First-principles data

r2SCAN run on cubic YbLuMg2 (No. 225) finished: ρ = 6.08 g/cm³, energy above the convex hull of competing phases = 39 meV per atom, cohesion energy = 2.50 eV atom⁻¹, N(E_F) = 1.20 per eV per atom
rev-vdW-DF2 run on monoclinic Zn2OF2 (No. 15) finished: ΔE_f = -2.0 eV atom⁻¹
HSE06 run on In6MoO12 (R-3) finished: theoretical band gap E_g = 3.7 eV
r2SCAN run on tetragonal TaNbN (No. 129) finished: N(E) within ~0.2 eV of E_F = 0.549 states/eV per atom
r2SCAN run on Nb3Rh (Pm-3n) finished: ρ = 9.29 g/cm³, cohesion energy = 6.50 eV atom⁻¹, N(E_F) = 0.56 per eV per atom
HSE06 run on monoclinic RbCu3S2 (No. 12) finished: V/N = 19 Å^3/atom
PBE0 run on trigonal InAlN2 (No. 156), +0.5% biaxial strain in the (0001) plane finished: theoretical minimum vertical band gap = 2.623 eV [lab value: Al0.5In0.5N (alloy, wurtzite, P63mc): optical gap = 2.56 eV (film, sputtered on sapphire, degenerate n-type 10^20-10^21 cm-3, Burstein-Moss shifted)]
HSE06 run on tetragonal AgO (No. 88) finished: theoretical band gap E_g = 0.9 eV [lab value: AgO (P21/c): band gap = 1.1 eV (upper end of a quoted experimental range)]
r²SCAN+rVV10 run on orthorhombic SrCuScTe3 (No. 63) finished: bulk modulus B = 47 GPa
PBEsol run on tetragonal HfNi2Si2 (No. 139) finished: electron-phonon resistivity at 300 K = 12 μΩ cm
r2SCAN run on monticellite (CaMgSiO4) (Pnma) finished: net magnetization = 0.0 μB/atom
r2SCAN run on Ba2YCu3O7 (Pmmm) finished: current spin polarization P (majority minus minority) = 0.0 %, lowest Drude plasma frequency in any crystal direction = 0.48 eV, largest principal value of the plasma frequency tensor = 3.39 eV, resistivity–MFP product = 37.3 10⁻¹⁶ Ω m², resistivity–mean free path product along the most favorable axis = 17.5 10⁻¹⁶ Ω m², ρλ figure of merit along the least favorable axis = 652.6 10⁻¹⁶ Ω m²